fluorite-type AuIn$_2$ was studied in DFT-r2SCAN, where its ρ(300 K) equals 7.9 μΩ cm. Experimentally, it has a resistivity of 6.3 μΩ cm (273 K).
SrPd3Be2 (space group P6/mmm) was studied in DFT-r2SCAN, where its ρ(300 K) equals 9.7 μΩ cm.
Within DFT-PBEsol, ThCl$_2$ (space group P$\bar{3}$m1) is found to have a ρ(300 K) of 26.7 μΩ cm.
Y4AsSe3 (space group I4/mmm) was studied in DFT-r2SCAN, where its ρ(300 K) equals 26.3 μΩ cm.
PdAu$_2$Hg (space group P4/mmm) was studied in DFT-r2SCAN, where its ρ(300 K) equals 6.0 μΩ cm.
Within DFT-r2SCAN, K$_2$Cd$_2$SnAs (space group P4mm) is found to have a ρ(300 K) of 31.6 μΩ cm.
Within DFT-PBEsol, gamma-TiAl (-0.8% [110] uniaxial strain) is found to have a ρ(300 K) of 19.9 μΩ cm. Experiment gives unstrained TiAl (phase not stated) a resistivity of 48.5 μΩ cm (fused sample).
Within DFT-r2SCAN, Zr$_2$CN (space group P$\bar{3}$m1) is found to have a ρ(300 K) of 30.7 μΩ cm.
MoVN$_2$ (space group P$\bar{6}$m2) (in the NbVN$_2$ lattice) was studied in DFT-PBEsol, where its ρ(300 K) equals 15.5 μΩ cm.
TiTaNb$_2$C$_4$ (space group P4/mmm) was studied in DFT-PBEsol, where its ρ(300 K) equals 15.9 μΩ cm.
δ1-MoN was studied in DFT-PBEsol, where its ρ(300 K) equals 18.0 μΩ cm.
LuAuGe (space group P6$_3$mc) (+1.5% isotropic strain within the (0001) plane) was studied in DFT-PBEsol (remark: doubtful), where its ρ(300 K) equals 57.9 μΩ cm. When unstrained LuAuGe (P63mc) is measured, the resistivity is 90 μΩ cm (polycrystal, 300 K).